Computed values

With DFT-PBE, we obtain for spinel CdCr2S4 in Fd-3m a spin moment at the Cr site of 2.72 μB. In the lab, it shows an ordered moment of 3 μB (normal cubic spinel, single crystal, for Cr, 2 K, SQUID magnetometry).
Calculations on AlB2-type chromium diboride with revTPSS yield a spin moment at the Cr site of 1.30 μB. In experiments on it, the ordered moment is 0.5 μB (hexagonal C32 (AlB2-type), single crystal, for Cr, neutron scattering).